Calculated properties

We ran PBEsol+DMFT on epsilon-Fe ([112̄0], [11̄00] shear strain component = +3.6%) and found that its electronic heat capacity coefficient γ is 4.243 mJ/(mol K²). In the lab, unstrained Fe (α, Im-3m) shows a Sommerfeld coefficient of 5.02 mJ/(mol K²) (low-temperature heat capacity).
We ran PBEsol+DMFT on MnAl₂ [No. 123] (fixed MnGa₂ cell) and found that its electronic heat capacity coefficient γ is 18.990 mJ/(mol K²).
When the PdCo₂Ge₂ (100) surface [No. 127] (thickness t = 10.2 Å) is calculated with PBEsol+DMFT, the electronic heat capacity coefficient γ is 21.895 mJ/(mol K²).
When Zr₂W₃TiC₆ [No. 99] (ε_biax = +2% in the (100) plane) is calculated with PBEsol+DMFT (remark: doubtful: differences from other cells or methods may come from unequal k-meshes, smearings or other settings), the electronic heat capacity coefficient γ is 9.72 mJ/(mol K²).
We ran PBEsol+DMFT on Co₂Ir₂Ni [No. 8] and found that its electronic heat capacity coefficient γ is 32.350 mJ/(mol K²).
When Ru₂CoNi [No. 166] is calculated with PBEsol+DMFT, the electronic heat capacity coefficient γ is 21.244 mJ/(mol K²).
We ran PBEsol+DMFT on VPt₃ [No. 194] and found that its electronic heat capacity coefficient γ is 23.144 mJ/(mol K²).
When TiTaCoAl₅ [No. 123] is calculated with PBEsol+DMFT (remark: not the ground state), the electronic heat capacity coefficient γ is 23.664 mJ/(mol K²).
When CrPt2 [Cm] (on the lattice of CrIr2) is calculated with PBEsol+DMFT, the electronic heat capacity coefficient γ is 14.727 mJ/(mol K²).
When PdS₂ [No. 58] is calculated with PBEsol+DMFT, the electronic heat capacity coefficient γ is 4.308 mJ/(mol K²).
When Co₅NiIn₆ [No. 65] is calculated with PBEsol+DMFT, the electronic heat capacity coefficient γ is 62.53 mJ/(mol K²).
When NiSi [No. 12] is calculated with PBEsol+DMFT, the electronic heat capacity coefficient γ is 1.956 mJ/(mol K²). When NiSi (Pnma) is measured, the Sommerfeld coefficient is 1.73 mJ/(mol K²).
When rhombohedral LaCuO₃ (ε_biax = -1% in the (0001) plane) is calculated with PBEsol+DMFT, the electronic heat capacity coefficient γ is 3.590 mJ/(mol K²).
We ran PBEsol+DMFT on InRuNi2C [P4/mmm] and found that its electronic heat capacity coefficient γ is 6.935 mJ/(mol K²).
When Ni₆In₂N [No. 225] is calculated with PBEsol+DMFT, the electronic heat capacity coefficient γ is 11.790 mJ/(mol K²).
We ran PBEsol+DMFT on CrReNi₈ [No. 83] and found that its electronic heat capacity coefficient γ is 42.15 mJ/(mol K²).
We ran PBEsol+DMFT on NiZn₂O₄ [No. 74] (ε_biax = -1.5% in the (010) plane) and found that its electronic heat capacity coefficient γ is 14.791 mJ/(mol K²).
We ran PBEsol+DMFT on Ti2RuFe2IrGa2 [P-4m2] and found that its electronic heat capacity coefficient γ is 22.632 mJ/(mol K²).
When NiSe₂ [No. 164] is calculated with PBEsol+DMFT, the electronic heat capacity coefficient γ is 3.438 mJ/(mol K²). In experiments on NiSe2 (Pa-3), the Sommerfeld coefficient is 8.49 mJ/(mol K²) (by heat capacity).
We ran PBEsol+DMFT on V [Fd-3m] and found that its electronic heat capacity coefficient γ is 4.454 mJ/(mol K²). In the lab, V (Im-3m) shows a Sommerfeld coefficient of 9.26 mJ/(mol K²) (low-temperature calorimetry).
When Ca₂Co₂N₃ [No. 12] (at a pressure of 5 GPa) is calculated with PBEsol+DMFT, the electronic heat capacity coefficient γ is 19.411 mJ/(mol K²).
We ran PBEsol+DMFT on VO [No. 166] and found that its electronic heat capacity coefficient γ is 6.266 mJ/(mol K²).
We ran PBEsol+DMFT on MoCu4Al [Cmmm] and found that its electronic heat capacity coefficient γ is 8.598 mJ/(mol K²).
We ran PBEsol+DMFT on rock-salt VN [Fm-3m] and found that its electronic heat capacity coefficient γ is 6.244 mJ/(mol K²). In experiments on it, the Sommerfeld coefficient is 8.6 mJ/(mol K²) (B1, low-temperature specific heat).
We ran PBEsol+DMFT on CoNi₇B₄ [No. 38] (uniaxial strain ∥ [001]: +2%) and found that its electronic heat capacity coefficient γ is 28.57 mJ/(mol K²).
We ran PBEsol+DMFT on YNiHgGe₂ [No. 119] (+2.25% equibiaxial strain in (001), other strain components zero) and found that its electronic heat capacity coefficient γ is 3.995 mJ/(mol K²).
We ran PBEsol+DMFT on Fe₄CoSn₄ [No. 87] and found that its electronic heat capacity coefficient γ is 185.76 mJ/(mol K²).
When MgCo2Al3 [P4/mmm] (on the lattice of MgRu2Al3) is calculated with PBEsol+DMFT, the electronic heat capacity coefficient γ is 20.802 mJ/(mol K²).
When RhNiPt3 [Cm] is calculated with PBEsol+DMFT, the electronic heat capacity coefficient γ is 28.395 mJ/(mol K²).
When CoCu₇ [No. 187] is calculated with PBEsol+DMFT, the electronic heat capacity coefficient γ is 35.600 mJ/(mol K²).
When NiAs-type NbS [No. 194] is calculated with PBEsol+DMFT, the electronic heat capacity coefficient γ is 3.560 mJ/(mol K²).
When the PtNiGe₂ (010) surface [No. 11] (thickness t = 3.6 Å) is calculated with PBEsol+DMFT, the electronic heat capacity coefficient γ is 7.636 mJ/(mol K²).